Ruddlesden-Popper TiSr2O4 (space group I4/mmm, tetragonal), P = 4 GPa | PBEsol | computed band gap Eg 2.05 eV; vs measured: TiSr2O4 (I4/mmm) at ambient pressure: band gap = 3.52 eV (powder, 295 K, diffuse reflectance)
ZnCdTe2 (space group P-4m2, tetragonal) | Stillinger-Weber (force field) | volume 31.1 Å³ per atom